DFT results

At the r2SCAN level, ordered Ba₀.₅Ca₀.₅Ga₂O₄ [#44] shows an average volume per atom of 14 Å³/atom. In the lab, Ba0.5Ca0.5Ga2O4 (Imm2) shows a volume of 14.01 Å³/atom (293 K, diffraction). At the HSE06 + SOC level, p-type transport in SnGe₂O₆ [#15] shows a 600 K Seebeck coefficient when doped to 1e+18 carriers per cubic centimeter of 786 μV K⁻¹, a 600 K Seebeck coefficient when doped to 1e+19 carriers per cubic centimeter of 588 μV K⁻¹, a 600 K Seebeck coefficient when doped to 1e+20 carriers per cubic centimeter of 391 μV K⁻¹ and a 600 K Seebeck coefficient when doped to 1e+21 carriers per cubic centimeter of 201 μV K⁻¹. According to r²SCAN+rVV10, Ag6CdTe4 [I-42m] has an average volume per atom of 24 Å³/atom. At the r2SCAN level, La₆NiPt₂ [#14] shows an average volume per atom of 31 Å³/atom. At the r²SCAN+rVV10 level, LiPaBr₆ [#5] shows a lithium electric field gradient (Vzz) of -0.043 ×10²¹ V/m², an EFG asymmetry parameter η at the Li site of 0.37, a magnitude of e²qQ/h at the Li site of 0.042 MHz, a maximum lithium nuclear quadrupole resonance (NQR) frequency of 0.021 MHz, a protactinium electric field gradient (Vzz) of -3.00 ×10²¹ V/m² and an EFG asymmetry parameter η at the Pa site of 0.47. According to r²SCAN with HSE06 band edges, C on Si's site in alpha-Si3N4 [P31c] (site 6c at 0.08 0.51 0) has a transition level ε(0/−) measured from the VBM of 4.39 eV, a transition level ε(0/−) measured down from the CBM of 1.75 eV, a transition level ε(−/2−) measured from the VBM of 4.92 eV and a transition level ε(−/2−) measured down from the CBM of 1.22 eV. According to HSE06, Pb₂Mn(BO₃)₂ [#12] has a size of the largest magnetic moment inside any manganese atomic sphere of 4.26 Bohr magnetons. At the r2SCAN level, ZrNi₂Zn₃ [#44] shows a magnetic moment of 0.0 μ_B/atom. According to HSE06, substitutional Rh on the Mo site in wolframite-type zinc molybdenum oxide (1 out of 4) (remark: doubtful: two programs disagree under PBEsol) has a substitution energy E_sub of 7.4 eV. At the r2SCAN level, HfTa₂Nb₃ [#123] shows a plasma frequency ωp of 6.39 eV, a vF,rms of 4.21 ×10⁵ m/s, a resistivity–mean free path product (ρλ) of 5.56 ×10⁻¹⁶ Ω m², a lowest Drude plasma frequency of 4.71 eV, a maximum plasma frequency of 7.08 eV and a ρ0λ along the best axis of 4.57 ×10⁻¹⁶ Ω m². According to r2SCAN, ErGa3 on Ge(001) has a specific interfacial energy of 0.31 J m-2. According to r2SCAN, HoRhSn [P-62m] has a wavelength of the dip in R(λ) of 700 nm and a reflectance R(λ_dip) of 44 %. According to HSE06, Cd₄Zn₃S₅Te₂ [#160] (external pressure of 3 GPa) has an average volume per atom of 24 Å³/atom. At the r2SCAN level, Mg2Ir3Ge [R-3m] shows an Ir 5d projected DOS at the Fermi level (states/eV per Ir atom) of 1.17, a Ge 4s projected DOS at the Fermi level (states/eV per Ge atom) of 0.11 and a Ge 4p projected DOS at the Fermi level (states/eV per Ge atom) of 0.28. At the r2SCAN level, Mg₂In [#2] shows an In 5s projected DOS at the Fermi level (states/eV per In atom) of 0.093 and an In 5p projected DOS at the Fermi level (states/eV per In atom) of 0.48. According to PBEsol+DMFT, RuGe4 [P3121] has a maximum long-time d-shell magnetic moment in the paramagnetic phase of 0.034 Bohr magnetons, a maximum instantaneous local moment of a d shell of 1.430 Bohr magnetons and a m*/m_band of 1.035.